Computed values

DyPdIn (space group P-62m), (30-32)-oriented surface by DFT (r2SCAN) => γ_surf 1.2 J/m²
C8H10 (space group Pbca), -3% biaxial strain in the (100) plane by HSEsol => theoretical minimum direct energy gap 7.041 eV
titanium(IV) sulfide (TiS2) (space group P42/mnm), at 2 GPa by DFT (r2SCAN) => lowest zone-center optical phonon frequency (negative if imaginary) 38.61 cm^-1
Y4FeRuNi2 (space group I4/mmm), -2.25% biaxial strain in the (110) plane by DFT (r2SCAN) => lowest zone-center optical phonon frequency (negative if imaginary) 86.30 cm^-1
Na5BiO5 (space group C2/m), on the lattice of Ag5BiO5 by DFT (r2SCAN) => ⟨dNN⟩ 2.188 Å, average Na-site bond length (first coordination sphere) 2.327 Å
Na3MoBr7 (space group Cm) by r2SCAN+U+rVV10 => CBM effective mass 11.00 m_0
LaYPd6 (space group P4/mmm) by DFT (r2SCAN) => La 5d partial density of states at the Fermi level per eV per La atom 0.38, La 4f partial density of states at the Fermi level per eV per La atom 0.029, Y 4d partial density of states at the Fermi level per eV per Y atom 0.30, Pd 4d partial density of states at the Fermi level per eV per Pd atom 0.069
Li4LaCu3F12 (space group Im-3) by r2SCAN+U => principal component of the electric field gradient at the lithium site 0.06 ×10²¹ V/m², EFG asymmetry (Li) 0.00, magnitude of the Li quadrupole coupling constant 0.058 MHz, maximum lithium nuclear quadrupole resonance (NQR) frequency 0.029 MHz, principal component of the electric field gradient at the lanthanum site 0.00 ×10²¹ V/m², principal component of the electric field gradient at the copper site -7.57 ×10²¹ V/m²
RbAuO2 (space group Cmcm) by DFT (r2SCAN) => mean atomic volume 22 Å³/atom; vs experimental value: volume 20.89 Å³/atom (diffraction)
Hf3PtC (space group Cmcm) by DFT (r2SCAN) => ρλ product along the least favorable axis 56.4 ×10⁻¹⁶ Ω m²
Ag2Cr2GeS6 (space group C2/m), at 300 K by DFT (r2SCAN) => a-axis phonon thermal conductivity κph 5.0 W/mK, κL,b 4.2 W/mK, lattice thermal conductivity along the c axis 4.4 W/mK
Ir4RhAl5 (space group P4/m) by PET-OMAD-S (machine-learned potential) => heat of formation -1.0 eV/atom